We ran r²SCAN + SOC on Ti<sub>2</sub>V in P2<sub>1</sub>/m and found that its μ<sub>orb</sub> of V (spins ∥ b) is -0.020 μ_B.
We ran r2SCAN on CsTeTl(013) in Pnma and found that its surface energy σ is 0.18 J/m^2.
When Co<sub>2</sub>La<sub>5</sub>Te<sub>2</sub> in Cmcm is calculated with r²SCAN+rVV10, the calculated E<sub>g</sub> is 0.00 eV.
We ran r²SCAN+rVV10 on HgNpO<sub>8</sub>S<sub>2</sub> in P-3m1 and found that its magnetic moment is 0.00 μB per atom.
We ran r²SCAN+rVV10 on BaLaInS4 in P21/m and found that its In–S nearest-neighbor distance is 2.41 Å, its La–S nearest-neighbor distance is 2.90 Å and its Ba–S nearest-neighbor distance is 3.02 Å.
When wurtzite gallium(III) phosphide is calculated with r2SCAN (remark: signs depend on the cell's orientation), the piezoelectric strain tensor component d<sub>15</sub> is 0.3 pC/N, the piezoelectric strain tensor component d<sub>31</sub> is 0.3 pC/N and the piezoelectric strain tensor component d<sub>33</sub> is -1.1 pC/N.
When SnBr<sub>4</sub>·5H<sub>2</sub>O in C2/c is calculated with r²SCAN+rVV10, the electron DOS effective mass is 0.75 m_0, the effective density of states in the conduction band at 300 K is 1.6e+19 cm^-3, the energy difference between the first and second conduction bands is 0.52 eV, the hole mass is 9.1 m_0, the hole density-of-states effective mass is 9.1 m_0 and the hole effective density of states (Nv) at 300 K is 6.8e+20 cm^-3.
We ran r²SCAN+rVV10 on bcc Nb (110)/cubic CaO (100), fit 2 (remark: this method failed a lab check: work of separation) and found that its work of separation W<sub>sep</sub> is 1.11 J/m^2.
We ran HSE12s on CuHf<sub>3</sub>N<sub>4</sub> in Pm-3m and found that its calculated E<sub>g</sub> is 0.00 eV.
We ran r2SCAN on BaInIrZn<sub>2</sub> in P4/mmm and found that its plasma frequency ω<sub>p</sub> is 2.97 eV, its RMS Fermi velocity is 4.24 ×10⁵ m/s, its ρ·λ is 28.3 ×10⁻¹⁶ Ω m², its minimum plasma energy ħω_p is 2.87 eV, its maximum plasma frequency is 3.02 eV and its ρλ product along the best axis is 25.7 ×10⁻¹⁶ Ω m².
We ran r2SCAN on LiPd<sub>2</sub>Sc in P4/mmm and found that its main component V<sub>zz</sub> of the EFG tensor at Li is 0.12 ×10²¹ V/m², its η<sub>Q</sub>(Li) is 0.00, its Li quadrupolar coupling constant C<sub>Q</sub> (absolute value) is 0.111 MHz, its Li NQR frequency ν<sub>NQR</sub> (highest line) is 0.056 MHz, its main component V<sub>zz</sub> of the EFG tensor at Sc is 2.25 ×10²¹ V/m² and its η<sub>Q</sub>(Sc) is 0.00.
When P-31m Ta2N(10-10) on F-43m CuCl(110) is calculated with r²SCAN+rVV10 with HSE06 band edges (remark: this method failed a lab check: a barrier's change between two metals on one substrate), the n-type SBH is 0.93 eV and the p-type SBH is 1.43 eV.
When B<sub>3</sub>KO<sub>6</sub>Zn in P-1 is calculated with r2SCAN, the elastic modulus c<sub>24</sub> is -7.0 GPa, the elastic modulus c<sub>25</sub> is 0.4 GPa, the elastic modulus c<sub>26</sub> is 21.2 GPa, the elastic modulus c<sub>34</sub> is -5.8 GPa, the elastic modulus c<sub>35</sub> is 36.8 GPa and the elastic modulus c<sub>36</sub> is 3.7 GPa.
When germanium(IV) fluoride in I-43m is calculated with r²SCAN+rVV10, the energy above the ground-state hull is 25 meV atom⁻¹, the cohesive energy E<sub>c</sub> is 4.07 eV per atom and the theoretical density is 3.37 g/cc. Experimentally, it has a density of 3.148 g/cm³ (solid).
When B2 FeTi is calculated with r2SCAN, the polycrystalline shear modulus G is 117 GPa, the aggregate Young's modulus is 295 GPa, the isotropic Poisson ratio ν is 0.262, the C11 is 426 GPa, the C12 is 97.3 GPa and the C13 is 97.3 GPa. Experimentally, FeTi (Pm-3m) has a C11 of 310 GPa (B2 (CsCl type), ultrasonic resonance and velocity) and a C12 of 86 GPa (B2 (CsCl type), ultrasonic resonance and velocity).
When CaAgScF6 in P42nm is calculated with r2SCAN, the static dielectric constant κ is 7.2.